LaNiSb3 [I4mm]
functional: DFT (r2SCAN)
cell volume per atom: 25.8 Å3/atom
expt.: LaNiSb3 (Pbcm): volume = 24.38 Å³/atom (298 K, diffraction)